First-principles data

Crystal & Space group & System & Method & Theoretical energy band gap [eV] & lab value \\
\hline
2H-silicon carbide & - & P = 20 GPa & GW (G0W0 from PBE) & 3.03 & SiC (2H, P63mc) at ambient pressure: band gap 3.3 eV (indirect) \\
boron arsenate (BAsO4) & I-4 & fixed BPO4 cell & LDA & 4.80 & - \\
Mg2SrF6 & P-31m & - & HSE06 & 9.38 & - \\
disilicon dinitride oxide (Si2N2O) & - & (010) surface slab, thickness t ≈ 8 Å & PBE & 3.04 & - \\
sodium hexachlorozirconate (Na2ZrCl6) & P21/c & - & HSE06 & 4.90 & - \\
NaI & Fm-3m & - & HSE06 & 4.87 & band gap 5.9 eV (300 K, Tl-activated scintillator) \\
lithium metaborate (LiBO2) & R-3m & - & r2SCANh & 5.93 & LiBO2 (P21/c): optical gap 7.56 eV (vacuum-UV transmission cutoff) \\
SnCsSb & Imm2 & - & r2SCAN+rVV10 & 0.91 & - \\
Sr2NH & R-3m & +2.4% uniaxial strain along [11-20] & HSE06+D3(BJ) & 2.74 & - \\
ZrHf2GeSi2N8 & C2 & - & r2SCAN+rVV10 & 2.08 & - \\
ilmenite-type magnesium metagermanate & R-3 & P = 4 GPa & BLYP & 4.09 & MgGeO3 (Pbca) at ambient pressure: optical gap 5.68 eV (polycrystal, 295 K, diffuse reflectance) \\
Mg5Zn3O8 & R3m & -2.25% biaxial strain in the (0001) plane & PBEsol & 2.46 & - \\
MgLi & P-6m2 & - & PBEsol & 0.00 & - \\
HfSe2S & P21/m & - & HSE06 & 1.19 & - \\
BeCdSSe & R3m & - & LDA & 1.74 & - \\
cubic lanthanum dihydride & - & P = 5 GPa & PBE & 0.00 & LaH2 (Fm-3m) at ambient pressure: band gap 0 eV (metallic, no gap) \\